Formula	Symmetry	Case	Theory	Remark	Result	experiment
hexagonal Al$_3$Cu$_3$Ni$_2$	P$\bar{6}$2m	-	r2SCAN meta-GGA	-	energy above the convex hull 83 meV atom⁻¹; atomization energy per atom 4.32 eV/atom; D(E$_F$) 0.29 per eV per atom; γ$_{band}$ 5.44 mJ/(mol K²); ρ 6.56 g cm⁻³	-
tetragonal GeIr$_2$La$_5$	I4/mcm	-	r2SCAN meta-GGA	-	energy above the convex hull 27 meV atom⁻¹; atomization energy per atom 5.49 eV/atom; D(E$_F$) 0.84 per eV per atom; γ$_{band}$ 15.76 mJ/(mol K²); ρ 8.66 g cm⁻³; formation enthalpy with spin-orbit coupling -0.759 eV/atom	-
monoclinic Al$_5$GaTi$_6$	P2/m	-	r2SCAN meta-GGA	-	energy above the convex hull 3 meV atom⁻¹; atomization energy per atom 4.54 eV/atom; D(E$_F$) 0.58 per eV per atom; γ$_{band}$ 16.4 mJ/(mol K²); ρ 4.25 g cm⁻³	-
orthorhombic Fe$_3$GaN	Cmcm	-	PBEsol+DMFT	-	electronic specific heat coefficient 73.50 mJ/(mol K²)	-
1T-niobium(IV) selenide (NbSe2)	-	-	r2SCAN+rVV10	-	energy above the convex hull 47 meV atom⁻¹; atomization energy per atom 5.02 eV/atom; D(E$_F$) 0.60 per eV per atom; γ$_{band}$ 4.23 mJ/(mol K²); ρ 6.30 g cm⁻³	NbSe2 (P63/mmc): Sommerfeld coefficient = 19.08 mJ/(mol K²) (from 0.6 to 10 K, by relaxation calorimetry, on a single crystal); NbSe2 (hexagonal, high-temperature form): density = 6.46 g/cm³
orthorhombic As$_2$Ni$_5$Y	Immm	-	r2SCAN meta-GGA	-	energy above the convex hull 66 meV atom⁻¹; atomization energy per atom 4.65 eV/atom; D(E$_F$) 0.69 per eV per atom; γ$_{band}$ 12.96 mJ/(mol K²); ρ 7.97 g cm⁻³	-
triclinic CrGe$_2$Li$_6$Mg$_3$O$_{12}$	P1	-	a learned potential, harmonic, on a structure that the potential relaxed and DFT didn't	-	ω$_{upper}$/ω$_{lower}$ of the lowest phonon gap (MLIP, 1 if none) 1.13; ZPE (MLIP) 78.6 meV atom⁻¹; vibrational entropy at 298 K from a machine-learning potential 358 J/(mol K)	-
monoclinic CoMnSi$_2$	P2$_1$	-	PBEsol+DMFT	-	electronic specific heat coefficient 8.252 mJ/(mol K²)	-
cubic Ga$_4$Mn	Im$\bar{3}$m	(111) in-plane biaxial strain of -1%	PBEsol+DMFT	-	electronic specific heat coefficient 18.015 mJ/(mol K²)	Ga4Mn (Im-3m): Sommerfeld coefficient = 9.15 mJ/(mol K²) (at low temperatures, by relaxation calorimetry, on several crystals glued together)
tetragonal ReRhZr$_2$	P4/mmm	-	PBEsol+DMFT	-	electronic specific heat coefficient 2.804 mJ/(mol K²)	-
tetragonal Ga$_2$NiPtSr	P4/nmm	-	r2SCAN meta-GGA	-	energy above the convex hull 28 meV atom⁻¹; atomization energy per atom 4.25 eV/atom; D(E$_F$) 0.50 per eV per atom; γ$_{band}$ 5.85 mJ/(mol K²); ρ 8.52 g cm⁻³; formation enthalpy with spin-orbit coupling -0.674 eV/atom	-
cubic Ge$_6$Mg$_4$Rh$_7$	Im$\bar{3}$m	-	r2SCAN meta-GGA	-	energy above the convex hull 15 meV atom⁻¹; atomization energy per atom 4.60 eV/atom; D(E$_F$) 0.42 per eV per atom; γ$_{band}$ 16.7 mJ/(mol K²); ρ 7.91 g cm⁻³	-
rocksalt titanium(IV) carbide (TiC)	-	-	PBEsol+DMFT	-	electronic specific heat coefficient 0.672 mJ/(mol K²)	Sommerfeld coefficient = 0.51 mJ/(mol K²) (B1 (NaCl type))
hexagonal NdPdTl	P$\bar{6}$2m	-	r2SCAN meta-GGA	4f levels left out	energy above the convex hull 0.0 meV atom⁻¹; D(E$_F$) 0.74 per eV per atom; γ$_{band}$ 5.22 mJ/(mol K²); ρ 10.7 g cm⁻³; formation enthalpy with spin-orbit coupling -0.743 eV/atom	-
apatite-type Ba$_2$FLa$_3$O$_{12}$Si$_3$	-	-	r2SCAN meta-GGA	-	vibrational entropy S$_{vib}$ at T = 50 K 40 J/(mol K); vibrational entropy S$_{vib}$ at T = 100 K 134 J/(mol K); vibrational entropy S$_{vib}$ at T = 200 K 315 J/(mol K); vibrational entropy S$_{vib}$ at T = 298 K 458 J/(mol K); vibrational entropy S$_{vib}$ at T = 600 K 764 J/(mol K); vibrational entropy S$_{vib}$ at T = 1000 K 1014 J/(mol K)	-
CsCl-type CdYb	-	-	r2SCAN meta-GGA	-	vibrational entropy S$_{vib}$ at T = 50 K 22.4 J/(mol K); vibrational entropy S$_{vib}$ at T = 100 K 50.0 J/(mol K); vibrational entropy S$_{vib}$ at T = 200 K 82.6 J/(mol K); vibrational entropy S$_{vib}$ at T = 298 K 102.2 J/(mol K); vibrational entropy S$_{vib}$ at T = 600 K 136.8 J/(mol K); vibrational entropy S$_{vib}$ at T = 1000 K 162.2 J/(mol K)	-
Ni5Al3	-	-	r2SCAN meta-GGA	-	relative volume of formation -9.59 %; heat of formation -431.60 kJ/mol; ΔE vs. competing phases -6.80 kJ/mol	-
rhombohedral Co$_3$FeZr$_2$	R$\bar{3}$m	-	r2SCAN meta-GGA	-	energy above the convex hull 68 meV atom⁻¹; atomization energy per atom 5.25 eV/atom; D(E$_F$) 0.73 per eV per atom; γ$_{band}$ 10.38 mJ/(mol K²); ρ 8.05 g cm⁻³	-
tetragonal IrRh$_2$	I4/mmm	-	r2SCAN meta-GGA	-	energy above the convex hull 7 meV atom⁻¹; atomization energy per atom 6.02 eV/atom; D(E$_F$) 1.05 per eV per atom; γ$_{band}$ 7.44 mJ/(mol K²); ρ 15.87 g cm⁻³; formation enthalpy with spin-orbit coupling -0.028 eV/atom	-
tetragonal O$_{12}$PtSr$_4$Ti$_3$	P4/m	-	r2SCAN meta-GGA	-	C$_V$,m at 50 K 70 J/(mol K); C$_V$,m at 100 K 184 J/(mol K); C$_V$,m at 200 K 328 J/(mol K); C$_V$,m at 298 K 398 J/(mol K); C$_V$,m at 600 K 468 J/(mol K); C$_V$,m at 1000 K 486 J/(mol K)	-
HfTiZn	P4/nmm	-	r2SCAN meta-GGA	-	energy above the convex hull 9 meV atom⁻¹; atomization energy per atom 4.35 eV/atom; D(E$_F$) 0.88 per eV per atom; γ$_{band}$ 6.18 mJ/(mol K²); ρ 9.08 g cm⁻³; formation enthalpy with spin-orbit coupling -0.183 eV/atom	-
Li4Ga3Si3O12Br	P-43n	-	r2SCAN meta-GGA	-	C$_V$,m at 50 K 60 J/(mol K); C$_V$,m at 100 K 152 J/(mol K); C$_V$,m at 200 K 301 J/(mol K); C$_V$,m at 298 K 393 J/(mol K); C$_V$,m at 600 K 508 J/(mol K); C$_V$,m at 1000 K 547 J/(mol K)	-
MgNi2Te3	P6322	-1.6% biaxial strain in the (0001) plane	PBEsol+DMFT	-	electronic specific heat coefficient 11.784 mJ/(mol K²)	-
monoclinic AgCoSe$_2$	C2/m	-	r2SCAN meta-GGA	-	energy above the convex hull 15 meV atom⁻¹; atomization energy per atom 3.41 eV/atom; D(E$_F$) 0.05 per eV per atom; γ$_{band}$ 0.44 mJ/(mol K²); ρ 6.72 g cm⁻³	-
hexagonal Ca$_5$O$_{14}$V$_3$	P6$_3$/m	-	r2SCAN meta-GGA	-	energy above the convex hull 0.0 meV atom⁻¹; atomization energy per atom 5.82 eV/atom; D(E$_F$) 0.05 per eV per atom; γ$_{band}$ 2.6 mJ/(mol K²); ρ 3.29 g cm⁻³	-
monoclinic Mg$_2$O$_5$Te	C2/c	-	r2SCAN meta-GGA	-	vibrational entropy S$_{vib}$ at T = 50 K 4.0 J/(mol K); vibrational entropy S$_{vib}$ at T = 100 K 22.4 J/(mol K); vibrational entropy S$_{vib}$ at T = 200 K 73.6 J/(mol K); vibrational entropy S$_{vib}$ at T = 298 K 124.0 J/(mol K); vibrational entropy S$_{vib}$ at T = 600 K 239.2 J/(mol K); vibrational entropy S$_{vib}$ at T = 1000 K 335.2 J/(mol K)	-
tetragonal AsNiTh	I4$_1$md	-	r2SCAN meta-GGA	-	energy above the convex hull 0.0 meV atom⁻¹; atomization energy per atom 5.62 eV/atom; D(E$_F$) 0.67 per eV per atom; γ$_{band}$ 4.74 mJ/(mol K²); ρ 10.29 g cm⁻³; formation enthalpy with spin-orbit coupling -1.138 eV/atom	-
rhombohedral BaMg$_2$Zn	R3m	-	r2SCAN meta-GGA	-	energy above the convex hull 64 meV atom⁻¹; atomization energy per atom 1.81 eV/atom; D(E$_F$) 0.62 per eV per atom; γ$_{band}$ 5.80 mJ/(mol K²); ρ 3.33 g cm⁻³	-
tetragonal RuSc$_4$Zn	P4/mmm	-	PBEsol+DMFT	-	electronic specific heat coefficient 7.776 mJ/(mol K²)	-
orthorhombic NbPd$_2$	Immm	uniaxial [100] strain of +3%, laterally clamped	PBEsol+DMFT	-	electronic specific heat coefficient 4.551 mJ/(mol K²)	-
YSc5Al4	P4/mmm	-	r2SCAN meta-GGA	-	energy above the convex hull 55 meV atom⁻¹; atomization energy per atom 4.23 eV/atom; D(E$_F$) 0.61 per eV per atom; γ$_{band}$ 14.4 mJ/(mol K²); ρ 3.31 g cm⁻³	-
monoclinic CuO$_5$Ti$_2$	C2/c	-	r2SCAN meta-GGA	-	C$_V$,m at 50 K 16.0 J/(mol K); C$_V$,m at 100 K 55.2 J/(mol K); C$_V$,m at 200 K 117.6 J/(mol K); C$_V$,m at 298 K 150.4 J/(mol K); C$_V$,m at 600 K 184.0 J/(mol K); C$_V$,m at 1000 K 193.6 J/(mol K)	-